First-principles data

Formula, Space group, System, Functional, Result, observed
Rb2LiScCl6, Fm-3m, -, the RPA on formation and cohesion (on PBEsol's orbitals), RPA-calculated E_form -2.31 eV per atom; cohesive energy E_coh from ACFDT-RPA 3.60 eV per atom, -
rock-salt CsH, Fm-3m, -, PBEsol, average volume per atom 30.7 Å^3/atom, volume 32.40 Å³/atom (diffraction)
LaIr4B4, P42/nmc, -, PBE, formation energy from the elements -0.46 eV per atom, -
delafossite AgInO2, R-3m, (0001) plane strained biaxially by -0.5%, CHGNet 0.3.0 (machine-learned potential), E_strain 0.333 meV/atom; average in-plane stress (tensile positive) -0.667 GPa, -